Calculated properties

Experiment gives MgS (Fm-3m) a density of 2.7 g/cm³ and a cohesive energy of 4.04 eV per atom (with the zero-point energy taken out). wurtzite magnesium monosulfide (P63mc) was studied in DFT-PBE, where its theoretical density equals 2.03 g/cm3, its energy above the lowest-energy combination of other phases equals 5 meV/atom and its E_coh per atom equals 3.72 eV/atom. double perovskite WMnCa2O6 was studied in r2SCAN+U, where its theoretical density equals 5.72 g/cm3 and its energy above the lowest-energy combination of other phases equals -22 meV/atom.